Simulation summary

Calculations on chalcopyrite copper aluminum telluride (under biaxial strain of -1.5% in the (100) plane) with r2SCAN yield a volume of 27 Å3/atom.
Experiment gives Al2O3 (C2/m) at ambient pressure a volume of 9.37 Å³/atom (diffraction). With rigid-ion Morse (force field), we obtain for theta-aluminium oxide (C2/m) (under an applied pressure of 6 GPa) a volume of 9 Å3/atom.